DFT results

monoclinic Mg2 O7 V2 (C2/m) (biaxial ε$_{∥}$ = -0.5%, (100) plane) was studied in DFT (LDA), where its volume per atom equals 12 Å³/atom. Experiment gives unstrained Mg2 O7 V2 (P-1) a volume of 12.13 Å³/atom (diffraction). tetragonal Ir5 Sn7 (I4mm) was studied in DFT-r2SCAN, where its C$_{11}$ equals 252 GPa, its C$_{12}$ equals 128 GPa, its C$_{13}$ equals 98.7 GPa, its C$_{33}$ equals 248 GPa, its C$_{44}$ equals 55.1 GPa and its C$_{66}$ equals 94.8 GPa. Within DFT-r2SCAN, Ca2Au3Al4Ge2 (Cmmm) is found to have a resistivity–mean free path product along the worst axis of 30.6 ×10⁻¹⁶ Ω m². cubic F10 Fr1 La3 (Fm$\bar{3}$m) was studied in DFT-r2SCAN, where its energy above the convex hull equals 8 meV per atom, its theoretical density equals 5.73 g/cm³ and its spin-orbit-corrected formation energy per atom equals -4.258 eV per atom.